According to r²SCAN, orthorhombic MgZnF4 in Pnc2 has an ion-clamped dielectric constant of 2.19, an ionic part of the relative permittivity of 4.43, an optical index n of 1.48, an optical birefringence of 0.010, a reflectivity below the band gap of 0.037 and an optical polarizability of 4.48 Å³ per formula unit. Measurements on MgZnF4 (phase not stated) find a refractive index of 1.41 (single crystal, at 589 nm, along c).
According to r²SCAN, BaIn2O4 in P21/m has an ion-clamped dielectric constant of 3.92, an ionic part of the relative permittivity of 8.54, an optical index n of 1.98, an optical birefringence of 0.046, a reflectivity below the band gap of 0.108 and an optical polarizability of 13.0 Å³ per formula unit.
At the r²SCAN level, orthorhombic ZnBeS2 in Pmn21 shows an ion-clamped dielectric constant of 5.22, an ionic part of the relative permittivity of 2.76, an optical index n of 2.28, an optical birefringence of 0.035, a reflectivity below the band gap of 0.153 and an optical polarizability of 9.40 Å³ per formula unit.
According to HSE06, orthorhombic Al4GeS7 in Pmn21 has an ion-clamped dielectric constant of 4.53, an optical index n of 2.13, an optical birefringence of 0.082, a reflectivity below the band gap of 0.130 and an optical polarizability of 37.0 Å³ per formula unit.
According to r2SCAN+U and HSE06, monoclinic Ca4MgNi3Si8O24 in C2 has an ion-clamped dielectric constant of 2.98, an ionic part of the relative permittivity of 5.19, an optical index n of 1.73, an optical birefringence of 0.037, a reflectivity below the band gap of 0.071 and an optical polarizability of 41.5 Å³ per formula unit.
According to HSE06, tetragonal NaMnBi in P4/nmm has an ion-clamped dielectric constant of 10.1, an optical index n of 3.19, an optical birefringence of 0.411, a reflectivity below the band gap of 0.273 and an optical polarizability of 13.9 Å³ per formula unit.
According to r²SCAN, cubic Zn4B6O12Se in I-43m has an ion-clamped dielectric constant of 3.35, an ionic part of the relative permittivity of 4.32, an optical index n of 1.83, an optical birefringence of 0.000, a reflectivity below the band gap of 0.086 and an optical polarizability of 23.7 Å³ per formula unit.
At the r²SCAN level, orthorhombic lanthanum orthotellurate (La2TeO6) in P212121 shows an ion-clamped dielectric constant of 3.85, an ionic part of the relative permittivity of 10.5, an optical index n of 1.96, an optical birefringence of 0.020, a reflectivity below the band gap of 0.105 and an optical polarizability of 15.8 Å³ per formula unit.
At the HSE06 level, perovskite sodium nickel fluoride shows an ion-clamped dielectric constant of 2.21, an optical index n of 1.49, an optical birefringence of 0.003, a reflectivity below the band gap of 0.038 and an optical polarizability of 3.87 Å³ per formula unit. As measured, NaNiF3 (Pnma) has a refractive index of 1.462 (at 589 nm).
According to r2SCAN+U and HSE06, monoclinic SrLaMnTaO6 in Pc has an ion-clamped dielectric constant of 4.22, an ionic part of the relative permittivity of 23.1, an optical index n of 2.05, an optical birefringence of 0.023, a reflectivity below the band gap of 0.119 and an optical polarizability of 16.4 Å³ per formula unit.
According to r2SCAN+U and HSE06, monoclinic Ni(VO)2(PO4)2 in P21/c has an ion-clamped dielectric constant of 3.63, an ionic part of the relative permittivity of 4.99, an optical index n of 1.91, an optical birefringence of 0.196, a reflectivity below the band gap of 0.097 and an optical polarizability of 18.9 Å³ per formula unit.
According to HSE06, rhombohedral lanthanum tungsten nitride (LaWN3) in R3c has an ion-clamped dielectric constant of 10.3, an optical index n of 3.20, an optical birefringence of 0.404, a reflectivity below the band gap of 0.275 and an optical polarizability of 11.7 Å³ per formula unit.
According to HSE06, monoclinic lithium erbium tetraphosphate (LiErP4O12) in C2/c has an ion-clamped dielectric constant of 2.55, an optical index n of 1.60, an optical birefringence of 0.021, a reflectivity below the band gap of 0.053 and an optical polarizability of 17.7 Å³ per formula unit.
According to HSE06, monoclinic BiTa3O9 in P21/m has an ion-clamped dielectric constant of 5.10, an optical index n of 2.26, an optical birefringence of 0.137, a reflectivity below the band gap of 0.149 and an optical polarizability of 23.1 Å³ per formula unit.
According to HSE06, monoclinic CuGa(SO4)2 in C2/m has an ion-clamped dielectric constant of 2.65, an optical index n of 1.63, an optical birefringence of 0.051, a reflectivity below the band gap of 0.057 and an optical polarizability of 12.8 Å³ per formula unit.
At the HSE06 level, orthorhombic K2NiP2 in Cmcm shows an ion-clamped dielectric constant of 5.96, an optical index n of 2.44, an optical birefringence of 0.565, a reflectivity below the band gap of 0.176 and an optical polarizability of 18.2 Å³ per formula unit.
According to r2SCANh, foordite (tin niobate) has an ion-clamped dielectric constant of 5.82, a lowest optical phonon frequency at Γ of 42 cm⁻¹ and a maximum zone-center phonon frequency with LO-TO splitting of 921 cm⁻¹.
At the HSE06 level, Bi7O5F11 in C2 shows an ion-clamped dielectric constant of 3.78, an optical index n of 1.94, an optical birefringence of 0.137, a reflectivity below the band gap of 0.103 and an optical polarizability of 39.3 Å³ per formula unit.
At the PBEsol+U level, manganese titanate-I shows an ion-clamped dielectric constant of 5.94, an ionic part of the relative permittivity of 17.3, an optical index n of 2.44, an optical birefringence of 0.206, a reflectivity below the band gap of 0.175 and an optical polarizability of 8.05 Å³ per formula unit. In experiments on it, the refractive index is 2.21 (at 589 nm, along c) and the size of the birefringence is 0.27 (pyrophanite, at 589 nm).
According to HSE06, cubic strontium manganite has an ion-clamped dielectric constant of 7.28, an optical index n of 2.70, an optical birefringence of 0.000, a reflectivity below the band gap of 0.211 and an optical polarizability of 8.85 Å³ per formula unit. Measurements on it find an electronic permittivity of 7.6 (cubic perovskite, ceramic, 300 K, infrared reflectivity above the phonon frequencies).
At the HSE06 level, orthorhombic potassium oxalate (K2C2O4) in Pbam shows an ion-clamped dielectric constant of 2.29, an optical index n of 1.51, an optical birefringence of 0.166, a reflectivity below the band gap of 0.042 and an optical polarizability of 8.14 Å³ per formula unit.
According to HSE06, rhombohedral CaLa2GeO6 in R-3 has an ion-clamped dielectric constant of 4.08, an optical index n of 2.02, an optical birefringence of 0.058, a reflectivity below the band gap of 0.114 and an optical polarizability of 15.9 Å³ per formula unit.
At the HSE06 level, orthorhombic LiCu2O2 in Pnma shows an ion-clamped dielectric constant of 5.32, an optical index n of 2.31, an optical birefringence of 0.410, a reflectivity below the band gap of 0.156 and an optical polarizability of 7.05 Å³ per formula unit.
At the r²SCAN level, trigonal ScGaTeO6 in P-31c shows an ion-clamped dielectric constant of 4.00, an ionic part of the relative permittivity of 10.4, an optical index n of 2.00, an optical birefringence of 0.069, a reflectivity below the band gap of 0.111 and an optical polarizability of 12.0 Å³ per formula unit.